With GGA-PBEsol, we obtain for Si4C3Ge [P-43m] (-1.5% biaxial strain in the (001) plane) an energy relative to the unstrained cell of 5.341 meV/atom and a mean in-plane stress, positive in tension of -4.645 GPa.

With HSE06 + spin-orbit coupling, we obtain for electrons in Sr3BN3 [P4/mmm] a Seebeck coefficient at 600 K (doping 1e+18 per cm³) of -450 μV/K, a Seebeck coefficient at 600 K (doping 1e+19 per cm³) of -257 μV/K and a Seebeck coefficient at 600 K (doping 1e+20 per cm³) of -96 μV/K.

Calculations on Li2NiCoO4 [P-1] with r2SCAN+U yield a volume of 8.2 Å³ per atom.

Calculations on ZnTi(BO3)2 [P21/c] with r²SCAN yield an electrons per atom (filled shells, Zn 3d) of 9.9, a band centre from the valence band top (filled shells, Zn 3d) of -4.08 eV, an electrons per atom (filled shells, Ti 3d) of 1.9, a band centre from the valence band top (filled shells, Ti 3d) of -3.59 eV, an electrons per atom (filled shells, B 2p) of 1.0 and a band centre from the valence band top (filled shells, B 2p) of -4.86 eV.

Calculations on V2MnRh [P4/mmm] with r²SCAN yield a volume of 13.5 Å³ per atom.

Calculations on TaSe2H [R3m] with r2SCAN+D3(BJ) yield a lowest optical phonon at the zone centre (negative if imaginary) of 158.3 cm⁻¹.

With r2SCAN+rVV10, we obtain for NbPdTe5 [Pnma] a calculated band gap with spin-orbit coupling of 0.00 eV.

With r²SCAN, we obtain for Ba7Al13 [P-3m1] (remark: has imaginary modes) a most imaginary phonon frequency of -21 cm-1 and a highest phonon frequency of 311 cm-1.

With BLYP, we obtain for Cu3AgIn5 [I-4m2] (+4.5% shear strain between [001] and [100]) a density of states within about 0.2 eV of the Fermi level of 0.330 states/eV per atom.

Calculations on rock-salt LiCl [Fm-3m] with rVV10 yield a volume of 16.7 Å³ per atom. In the lab, LiCl (Fm-3m) shows a volume of 17.00 Å³/atom (diffraction).

Calculations on C6H14AuN4O12 [P-1] with MACE-MPA-0 (machine-learned potential) (remark: doubtful: it includes the strain energy of another functional's geometry) yield a formation energy of -0.91 eV per atom.

With r2SCAN+rVV10, we obtain for amorphous La85Ta9Hf6 oxide (remark: a learned potential made the glass) an electronic dielectric constant of 4.19 and a static dielectric constant of 25.7.

With r²SCAN, we obtain for CsPuTaO6 [Imma] an energy above hull of 57 meV/atom, a cohesive energy of 5.98 eV/atom, a density of 7.05 g/cm³ and a formation energy with spin-orbit coupling of -2.821 eV/atom.

With r2SCAN+U, we obtain for Co3Cr3Te2O16 [Cm] an elastic constant (C11) of 251 GPa, an elastic constant (C12) of 71.4 GPa, an elastic constant (C13) of 78.6 GPa, an elastic constant (C22) of 253 GPa, an elastic constant (C23) of 76.9 GPa and an elastic constant (C33) of 236 GPa.

Calculations on spinel MgIn2Se4 with r2SCAN+rVV10 yield a shear modulus of 21.2 GPa, a Young's modulus of 57.1 GPa, a Poisson ratio of 0.34, a density of 5.26 g/cm³, a hydrostatic bulk modulus of 61.3 GPa and a universal anisotropy index of 1.8.

Calculations on Sr2Zn2OSe2F2 [I4/mmm] with GGA-PBEsol yield a mean electronic relative permittivity of 5.335, a long-wavelength refractive index (mean over directions) of 2.310, a birefringence (extraordinary less ordinary index) of -0.267 and a lowest optical phonon at the zone centre (negative if imaginary) of -27.92 cm⁻¹.

Calculations on ZrAg2Zn9 [R-3m] with r²SCAN yield a plasma frequency of 2.95 eV, a rms Fermi velocity of 3.89 ×10⁵ m/s, a resistivity times mean free path of 25.9 ×10⁻¹⁶ Ω m², a lowest plasma frequency of 2.79 eV, a highest plasma frequency of 3.03 eV and a resistivity times mean free path along best axis of 23.7 ×10⁻¹⁶ Ω m².

With r2SCAN+rVV10, we obtain for TaN(11-20) [P-62m] grown on tetragonal SrGa4(112) a shortest distance across of 1.97 Å.

Calculations on K2CuIrH6 [P-3m1] with vdW-DF-cx yield a lowest optical phonon at the zone centre (negative if imaginary) of -34.36 cm⁻¹.

Calculations on SrSbSe2F [P4/nmm] with r2SCAN+rVV10 yield a layer thickness between outermost nuclei of 11.21 Å, a layer strain when freed of -0.3 %, a layer spacing in the crystal of 14.32 Å and a shortest contact between layers of 3.49 Å.

With r²SCAN, we obtain for Cs2K2NaReO6 [C2/m] a nearest neighbours (Re–O) of 1.87 Å, a nearest neighbours (Na–O) of 2.41 Å, a nearest neighbours (K–O) of 2.63 Å and a nearest neighbours (Cs–O) of 2.82 Å.

Calculations on GeS [P3m1] (+1% biaxial strain in the (0001) plane) with r2SCAN+rVV10 yield an energy relative to the unstrained cell of 1.385 meV/atom and a mean in-plane stress, positive in tension of 0.974 GPa.

With HSE, we obtain for Ag3IBr2 [Imm2] a calculated band gap of 2.37 eV.

Calculations on Li2CS3 [P21/m] with r2SCAN+D3(BJ) (remark: without LO-TO splitting) yield a highest zone-center phonon frequency of 972 cm⁻¹.

With r²SCAN, we obtain for Mg2RhPt5 [Pbam] a permittivity at 633 nm (ε1) of -15 and a permittivity at 633 nm (ε2) of 23.

With r2SCAN+rVV10, we obtain for RbHI2 [C2/c] (on the lattice of CsHI2) (remark: without LO-TO splitting) a highest zone-center phonon frequency of 859 cm⁻¹.

With r2SCAN+rVV10, we obtain for Nb7Co6 [R-3m] a formation energy of -0.09 eV per atom.

Calculations on Eu2PtN2 [I4/mmm] with HSE yield a calculated band gap of 0.00 eV.

Calculations on Bi4SeTe5 [C2/m] with GGA-PBEsol yield a lowest optical phonon at the zone centre (negative if imaginary) of -51.56 cm⁻¹.

Calculations on C6H12MnN8O4 [P-1] with r2SCAN+rVV10 yield a mean phonon frequency (Mn) of 191 cm-1, a mean phonon frequency (C) of 845 cm-1, a mean phonon frequency (O) of 429 cm-1, a mean phonon frequency (N) of 685 cm-1 and a mean phonon frequency (H) of 1639 cm-1.

With r2SCAN+rVV10, we obtain for C4H10Cl2FeN2 [C2/c] an electrons per atom (filled shells, C 2p) of 2.7, a band centre from the valence band top (filled shells, C 2p) of -7.03 eV, an electrons per atom (filled shells, Cl 3p) of 5.6 and a band centre from the valence band top (filled shells, Cl 3p) of -4.01 eV.

Calculations on Bi3InS6 [P21/m] with r2SCAN shifted to the HSE06 gap + spin-orbit coupling yield a refractive index at 589 nm (at 4° from a) of 3.86, a refractive index at 589 nm (nearly perpendicular to the ab plane) of 3.99 and a refractive index at 589 nm (along b) of 4.43.